At the DFT (r2SCAN) level, L10 IrTa shows a density of 19.58 g/cm³, a cohesive energy of 8.19 eV/atom and a states at Fermi level of 0.68 per eV per atom. According to rev-vdW-DF2, Pb3SnSe3Te (P4mm, tetragonal) has a density of 7.586 g/cm³, a mean distance to the nearest neighbour of 3.003 Å, a lattice constant a of 4.399 Å, a lattice constant c of 12.50 Å and a mean distance from the Pb site to its 3 nearest neighbours of 3.084 Å. At the DFT (LDA) level, PtGe (P63/mmc) shows a lowest optical phonon at the zone centre (negative if imaginary) of 57.12 cm⁻¹. At the optB88-vdW level, half-Heusler SnAuSc shows a volume of 23 Å³/atom. As measured, it has a volume of 22.04 Å³/atom (diffraction). According to r2SCAN+U, Cs3CoO5 (P-1, triclinic) has an energy above competing phases of 33 meV/atom. At the DFT-PBEsol level, zinc-blende CdTe (F-43m, cubic) shows a volume of 34 Å³/atom. Experimentally, it has a volume of 34.01 Å³/atom (diffraction). At the r2SCAN+rVV10 level, Zn10Rb2P3I13 (Cm, monoclinic) shows a density of 4.64 g/cm³, an energy above competing phases of 10 meV/atom and a cohesive energy of 2.43 eV/atom. At the DFT (r2SCAN) level, Al8Re4Ca (I4/mmm, tetragonal) shows a computed band gap of 0.0 eV. At the DFT-PBE level, CoLaO2 (R-3m, rhombohedral) shows a largest atomic moment of 1.68 μB, a magnetisation of 0.00 T and a lead of parallel spins over the best other order of -5 meV per magnetic atom. According to DFT (LDA), SnNi2Ti (Fm-3m, cubic) has a density of states within about 0.2 eV of the Fermi level of 0.625 states/eV per atom and a mean Fermi velocity of 3.206 10⁵ m/s. According to DFT (r2SCAN), Mn2Se3 (R-3m, rhombohedral) has a magnetisation of 0.86 T, a size of the spin polarisation at Fermi level of 100 % and a lead of parallel spins over the best other order of 12 meV per magnetic atom. According to DFT (r2SCAN), ZrNi2Te2 (P-4m2, tetragonal) (non-spin-polarized) has a formation energy of -0.6 eV/atom. At the DFT (r2SCAN) level, CrBaS2 (P4/nmm, tetragonal) shows a formation energy of -1.7 eV/atom. At the DFT-PBEsol level, AlCuTa2 (P4/mmm, tetragonal) shows a density of 12.16 g/cm³, a mean distance to the nearest neighbour of 2.746 Å, a lattice constant a of 2.788 Å, a lattice constant c of 7.952 Å and a mean distance from the Ta site to its 12 nearest neighbours of 2.796 Å. According to r2SCAN+U, Fe5Rb2O9 (P-3m1, trigonal) has a computed band gap of 0.0 eV. At the PBEsol, Reuss's bound at 300 K level, SnPbCa (R3m, rhombohedral) shows a Reuss bulk modulus at 300 K by PBEsol of 34 GPa. At the r2SCAN+rVV10 level, In2Mg2Li (R-3m, rhombohedral) shows a volume of 22 Å³/atom. At the DFT-PBE level, WC-type TaC shows a density of states within about 0.2 eV of the Fermi level of 0.823 states/eV per atom and a mean Fermi velocity of 3.663 10⁵ m/s. At the r2SCAN+rVV10 level, Cs4OCl2 (C2/m, monoclinic) shows a density of 4.24 g/cm³, an energy above competing phases of 29 meV/atom and a cohesive energy of 3.06 eV/atom. At the G₀W₀@r2SCAN level, ordered Cs0.5Rb0.5N3 (P4/mcc, tetragonal) (start: r²SCAN) shows a least direct gap by G0W0 from r2SCAN of 7.41 eV and an excess of the least direct gap over the band gap by G0W0 from r2SCAN of 0.00 eV. At the r2SCAN+U+rVV10 level, HgMnCl4 (R-3m) shows a holes' least distance to the next band, among the states near their edge of 0.00 eV, a hole mass in the lightest direction of 2.10 mₑ and a holes' distance to the next band at their edge of 0.00 eV. At the DFT-PBEsol level, Nb3Bi2S6 (P-62m, hexagonal) shows a net magnetic moment of 0.0 μB/atom. At the SevenNet-0 (machine-learned potential) level, TiW2CN2 (P-6m2) shows an elastic constant C44 of 57.70 GPa, a Poisson's ratio (Hill average) of 0.398, a longitudinal speed of sound in a polycrystal of 6.203 km/s, a transverse speed of sound in a polycrystal of 2.558 km/s and an elastic Debye temperature of 395.7 K. According to PET-OMat-S (machine-learned potential), ordered Al0.25Ga0.75P (P-43m, cubic) has a mean lattice thermal conductivity at 300 K of 49.80 W/(m K) and a mean lattice thermal conductivity at 300 K with a single isotope of each element of 51.29 W/(m K). According to DFT (r2SCAN), chalcopyrite CdSiP2 has a net magnetic moment of 0.0 μB/atom. At the G0W0 with spin-orbit coupling level, Sc2LiSbO6 (R3, rhombohedral) shows a computed band gap of 6.5 eV. According to hybrid DFT (HSE06), In4SiS4 (I-4, tetragonal) has a computed band gap of 2.1 eV. According to r2SCAN+rVV10, Rb3InAs2 (R-3m) has a density of 3.46 g/cm³, an energy above competing phases of 42 meV/atom and a cohesive energy of 2.37 eV/atom. According to PET-OMat-S (machine-learned potential), PtNiSi4 (R-3m) has a lowest optical phonon at the zone centre (negative if imaginary) of 54.68 cm⁻¹. According to PET-MAD-S 1.6 (machine-learned potential), Ru2CuAl (Fm-3m) has a lowest optical phonon at the zone centre (negative if imaginary) of 138.8 cm⁻¹. At the DFT (r2SCAN) level, SnTa2MoS6 (P-6m2) (wavelength: 633, thickness: 10) shows a least plasma energy over polarisations of 0.57 eV, a width of the clear window above the lowest plasmon of 0.00 eV, a reflectance at 633 nm of 29 %, a plasmonic quality −ε1/ε2 at 633 nm of 0.00, a lightness L* of 63 and a redness a* of 1. According to DFT (r2SCAN), ZnSi2O5 (Cccm, orthorhombic) has a computed least direct gap of 4.94 eV.